Calculated properties

TiFeRhGe (F-43m) / r2SCAN with spin–orbit coupling / anisotropy constant K: -0.41 MJ/m³ / E_MAE: -0.14 meV per magnetic atom
TiSe₂ (No. 166), at 8 GPa / HSE06+D3(BJ) / computed energy band gap: 0.00 eV [measured: TiSe2 (1T, normal state (1x1x1), P-3m1) at ambient pressure: band gap 0.07 eV (300 K, earlier equilibrium experiments)]
spinel CdAl₂S₄ / r2SCAN / theoretical density: 3.58 g/cm^3 / energy above the convex hull of competing phases: 23 meV atom⁻¹ / cohesive energy of the solid: 4.01 eV/atom [measured: density 3.65 g/cm³ (spinel, high-pressure phase, made at 4.5 GPa and 400 C, X-ray density)]
Cu₂TaF₈ (No. 164) / r2SCAN / computed energy band gap: 0.00 eV
YNbS₄ (No. 13), on the lattice of LaNbS4 / PBEsol / computed energy band gap: 0.74 eV
GaAlAsP (No. 160) / r2SCAN / maximum longitudinal piezoelectric stress coefficient: 0.14 C m⁻² / piezoelectric coefficient d33 maximized over crystal orientation: 1.1 pC/N / largest piezoelectric shear constant d: 1.9 pC/N / magnitude of the hydrostatic piezoelectric strain constant: 0.1 pC/N / maximum g33 over all directions: 11.0 mV m/N / (k_t²)_max: 0.1 %
AuTe₂I (No. 51), electron carriers / r2SCAN with spin–orbit coupling (remark: The undoped crystal's own electrons and holes change the coefficient by 10 μV/K or more up to 10²⁰ per cm³ at 300 K, up to 10²¹ at 600 K and up to 10²¹ at 900 K, and the second set's often at heavier doping and lower temperature too. Those values, of which some even have their sign reversed, hang on the overlap, and on giving electrons and holes the same relaxation time. r2SCAN can close a real gap. HSE06 gives these bands no gap) / thermoelectric power (TEP) at 600 K with doping of 1e+19 per cubic centimetre: 5 uV/K / thermoelectric power (TEP) at 600 K with doping of 1e+20 per cubic centimetre: -4 uV/K / thermoelectric power (TEP) at 600 K with doping of 1e+21 per cubic centimetre: -47 uV/K
Ti₃Cu₄Ga₄ (No. 71) / r2SCAN / d ln M/d ln V: 3.37 / bulk modulus −V(∂P/∂V): 132 GPa
Sn (100)/TaN-terminated TaN (10−11) (tungsten carbide type) / r2SCAN+rVV10 / interfacial cleavage energy: 2.01 J m⁻² / W_adh (upper limit 2 × metal surface energy): 1.19 J m⁻² / Young's contact angle: 0 deg / interface spacing: 2.25 Å
Ba(BF4)2 (C2/m), K on Ba's site / r2SCAN with HSE06 band edges (remark: further charges may be stable) / 300 K emission peak width (FWHM) for capture of a CBM electron by the 0 charge state: 1.21 eV
Mg₄ZnCdS₆ (No. 12), at 15 GPa / r2SCAN / maximum distance from Zn to its first-shell neighbors: 2.475 Å / dilatation ΔV/V: -12.80 %
CoAu₂CuSn₂ (No. 71), +0.75% uniaxial strain along [100] / TASK (remark: not the ground state; doubtful: the run may have ended in a false, metastable or unconverged electronic or spin state) / net magnetic moment μ: 0.25 μB per atom
ErAcNpO6 (P-31c) / r2SCAN (remark: 4f levels left out) / E_above_hull: 0.0 meV atom⁻¹ / theoretical density: 8.16 g/cm^3 / total magnetic moment without the 4f contribution: 1 μB per formula unit
Ba₂CaAl₂As₄ (No. 12), Si_Al defect / r2SCAN+rVV10 with HSE06 band edges / charge-state transition level (+/0) referenced to the VBM: 0.82 eV / charge-state transition level (+/0) under the CBM: 0.02 eV
Ba₂CeAlS₅ (No. 36) / r2SCAN+rVV10 / net magnetic moment μ: 0.00 μB per atom
Cu₂HPTe₄ (No. 1) / PBEsol+D3(BJ) / electronic density of states near the Fermi level (within about 0.2 eV): 0.095 states/eV per atom
Ru₂VGe (No. 123) / r2SCAN / magnitude of CQ(V): 2.69 MHz / frequency of the uppermost V NQR line: 0.577 MHz / Vzz(Ge): 4.92 ×10²¹ V/m² / Ge-site field-gradient asymmetry parameter: 0.00 / magnitude of CQ(Ge): 23.3 MHz / frequency of the uppermost Ge NQR line: 3.89 MHz
Tl₃Y₂BiSe₆ (No. 12) / r2SCAN shifted to the HSE06 gap with spin–orbit coupling / computed offset of the absorption onset above the band gap: 0.90 eV / threshold energy for direct absorption of 10 per micrometer: 1.99 eV / linear absorption coefficient (direct transitions, 589 nm): 16 per μm / ideal solar cell efficiency for a 0.5 μm thick absorber with direct absorption only: 10.2 %
Li₂CdSnS₄ (No. 121) / PBEsol / lowest q = 0 optical phonon frequency ν_opt (minus sign if imaginary): 69.88 1/cm / ⟨ε∞⟩: 5.298 / mean long-wavelength refractive index: 2.302
InAl2P2As (Cm) / PBEsol / harmonic mean of the directional hole effective masses: 0.262 m_e / Voigt–Reuss–Hill shear modulus: 38.84 GPa / aggregate Young's modulus Y (VRH): 99.41 GPa / VRH Poisson's ratio: 0.280 / calculated Vickers hardness (empirical relation): 5.864 GPa
Sc₂InAlGaN₅ (No. 8) / RPA@r2SCAN / E_f: -1.04 eV/atom
Cs2SnCl4Br2 (I4/mmm) / GW (G0W0@r2SCAN) / computed HOMO-LUMO gap: 4.689 eV
In₂MoO₄(TeO₃)₂ (No. 14) / HSE06 / computed smallest valence-to-conduction band separation at the same k-point: 3.99 eV / computed band gap in the presence of spin-orbit coupling: 3.91 eV / computed lowest direct energy gap with spin–orbit effects: 3.98 eV
Ag₂HgSiSe₂S₂ (No. 42), V_Se defect, in the growth that favours it most / r2SCAN with HSE06 band edges (remark: further charges may be stable) / energy of formation for net charge +2 with the electron chemical potential at the VBM: 0.65 eV / energy of formation for net charge 0 with the electron chemical potential at the VBM: 1.27 eV